First-principles data

Zr$_{3}$CSb [Cmcm] by r2SCAN -> colour CIELAB (L*) 73, colour CIELAB (a*) 1, colour CIELAB (b*) 6, colour CIELAB (C*) 6
C$_{16}$H$_{12}$Br$_{2}$N$_{2}$ [Cc] by r2SCAN+rVV10 -> mean Bader charge (C) 0.11 e, mean Bader charge (H) 0.08 e, mean Bader charge (N) -1.29 e, mean Bader charge (Br) -0.07 e
ordered BaGe$_{2.5}$Si$_{1.5}$O$_{9}$ [P$\bar{6}$], n-type carriers by r2SCAN with spin–orbit coupling -> Seebeck coefficient at 300 K (doping 1e+18 per cm³) -402 μV/K, Seebeck coefficient at 300 K (doping 1e+19 per cm³) -212 μV/K, Seebeck coefficient at 300 K (doping 1e+20 per cm³) -68 μV/K
Li$_{2}$CrBr$_{4}$ [C2/m] by PBEsol+DMFT -> largest lasting moment of a d shell in the paramagnet 3.990 μB, largest instantaneous moment of a d shell 4.046 μB
Cu$_{2}$Co$_{3}$Mn$_{3}$O$_{16}$ [Cm] by r2SCAN+U (remark: One compound that might be among its lowest competing phases, Cu5Co19O32 (structure by analogy, space group R3m, with 56 atoms in its primitive cell), went uncalculated, so the energy above the hull may be too low) -> energy above hull 175 meV/atom
Sr7Bi3O2 [I4/mmm], (101) surface by r2SCAN+rVV10 -> work function 2.77 eV
Ca$_{2}$PdSi$_{2}$ [C2/m] by r2SCAN -> elastic constant (C44) 47.6 GPa, elastic constant (C55) 42.4 GPa, elastic constant (C66) 47.0 GPa, elastic constant (C15) -8.7 GPa, elastic constant (C25) 8.4 GPa, elastic constant (C35) 0.5 GPa
Mn$_{5}$Si [C2/m] by r2SCAN -> bulk modulus 114 GPa
Sc$_{2}$RuP [Amm2] by r2SCAN -> colour CIELAB (L*) 80, colour CIELAB (a*) -1, colour CIELAB (b*) 5, colour CIELAB (C*) 5
C$_{20}$H$_{16}$Br$_{2}$CuN$_{8}$O$_{8}$ [P$\bar{1}$] by r2SCAN+rVV10 -> electron mass (at 9° from [101]) 48 m_e
NiRhIrPt [P4mm] by r2SCAN -> shear modulus 141 GPa, Young's modulus 361 GPa, Poisson ratio 0.28, density 16.9 g/cm³, hydrostatic bulk modulus 270 GPa, universal anisotropy index 0.30
La$_{2}$SnS$_{5}$ [Pbam], point defect La$_{Sn}$ by r2SCAN with HSE06 band edges (remark: further charges may be stable) -> transition level above valence band (0/-1) 0.27 eV, transition level below conduction band (0/-1) 0.32 eV
In$_{2}$AlAsSe$_{3}$ [Cm] by r2SCAN+rVV10 (remark: without LO-TO splitting) -> highest zone-center phonon frequency 417 cm⁻¹
orthorhombic BiFeO$_{3}$(110) surface, Bi-terminated, with a half layer of O, O and O beneath, from the bulk band edges by HSE06 -> surface ionization energy 5.98 eV
Zn5Se2S2Te [Imm2] by LDA -> hole mass (harmonic mean over directions) 0.285 m_e
Ni$_{4}$Sb$_{3}$Se$_{5}$ [R3] by r2SCAN -> interband ε2 (0.5 eV) 94, interband ε2 (0.75 eV) 42, interband ε2 (1 eV) 21, interband ε2 (1.25 eV) 19, interband ε2 (1.5 eV) 24, interband ε2 (2 eV) 23
Dy$_{5}$NiPb$_{3}$ [P6$_{3}$/mcm] by r2SCAN -> resistivity times mean free path along worst axis 37.7 ×10⁻¹⁶ Ω m²
ordered Sr$_{0.5}$Ca$_{0.5}$Si$_{2}$ [I$\bar{4}$m2] by PBEsol -> volume 21.0 Å³ per atom
SrRhIrGa2 [#119], (001) surface, Ga-terminated, with RhIr beneath by r2SCAN -> work function 4.43 eV
Ga$_{3}$Ge [P6$_{3}$/mmc] by r2SCAN -> plasma frequency 11.08 eV, rms Fermi velocity 14.5 ×10⁵ m/s, resistivity times mean free path 6.04 ×10⁻¹⁶ Ω m², lowest plasma frequency 10.83 eV, highest plasma frequency 11.21 eV, resistivity times mean free path along best axis 5.95 ×10⁻¹⁶ Ω m²
NaCdI$_{3}$ [R$\bar{3}$] by GLLB-SC -> mean electron effective mass 0.35 electron masses
Li$_{3}$PrBi$_{2}$ [P$\bar{3}$m1] by MACE-MPA-0 (machine-learned potential) -> volume 24.0 Å³ per atom [experimental value: volume = 23.38 Å³/atom (200 K, diffraction)]
Cu$_{2}$HgSnSe$_{3}$S [Cm], n-type carriers by HSE06 with spin–orbit coupling -> Seebeck coefficient at 300 K (doping 1e+18 per cm³) -168 μV/K, Seebeck coefficient at 300 K (doping 1e+19 per cm³) -62 μV/K
bixbyite-type Tm$_{2}$S$_{3}$ by r2SCAN -> bulk over shear modulus 2.35, longitudinal sound speed 4.41 km/s, transverse sound speed 2.30 km/s, mean sound speed 2.57 km/s, Debye temperature 264 K, minimum lattice thermal conductivity 0.60 W/(m K)
Y2Bi [I4/mmm] by r2SCAN+rVV10 -> electrons per atom (filled shells, Y 4d) 2.1, band centre from the Fermi level (filled shells, Y 4d) -1.69 eV, electrons per atom (filled shells, Bi 6s) 1.6, band centre from the Fermi level (filled shells, Bi 6s) -11.51 eV, electrons per atom (filled shells, Bi 6p) 3.8, band centre from the Fermi level (filled shells, Bi 6p) -3.14 eV
EuZnPH [P6$_{3}$mc] by r2SCAN -> colour CIELAB (L*) 59, colour CIELAB (a*) 0.00, colour CIELAB (b*) -8, colour CIELAB (C*) 8
CaPt2 [P63/mmc] by r2SCAN -> mean interband ε2 from 800 to 2500 nm 43
K$_{2}$IrBr$_{6}$(001) surface [C2/m], thickness t = 17.8 Å by TM -> work function 5.78 eV
CuNiSe$_{2}$ [P$\bar{1}$] by r2SCAN -> largest atomic moment 0.55 μB, magnetisation 0.00 T, size of the spin polarisation at Fermi level 0.00 %, lead of parallel spins over the best other order -4 meV per magnetic atom
LaPd$_{3}$PtB [P6/mmm] by r2SCAN -> volume 16.5 Å³ per atom
Ba2BiSbO6 [Fm-3m], electrons by HSE06 with spin–orbit coupling -> highest power factor over relaxation time (300 K) 10 ×10¹⁰ W/(m K² s), highest power factor over relaxation time (600 K) 32 ×10¹⁰ W/(m K² s), highest power factor over relaxation time (900 K) 56 ×10¹⁰ W/(m K² s)
Hg$_{2}$VO$_{3}$(PO$_{4}$) [Cm] by r2SCAN shifted to the HSE06 gap -> refractive index at long wavelengths 2.04, electronic permittivity 4.16, refractive index at 589 nm 2.11, birefringence at long wavelengths 0.120, birefringence at 589 nm 0.141, Abbe number 18